Crystal  Space group  Theory  Result  experiment
rhombohedral BaTiO3  -  PET-OMAD-S (machine-learned potential)  atomic volume 13 Å^3/atom  volume 12.84 Å³/atom (diffraction)
Lu6WO12  R-3  PBE  heat of formation -3.3 eV atom⁻¹  -
Pr4O4S3  Amm2  HSE06  heat of formation -2.9 eV atom⁻¹  -
RbCaU2Se4  R-3m  PBE  max. atomic moment 2.51 μB; μ_0M_s 0.32 T; spin polarization ratio at the Fermi energy (absolute value) 85 %; magnetic energy difference ΔE = E_other − E_FM (lowest-energy other order) 0.0 meV per magnetic atom  -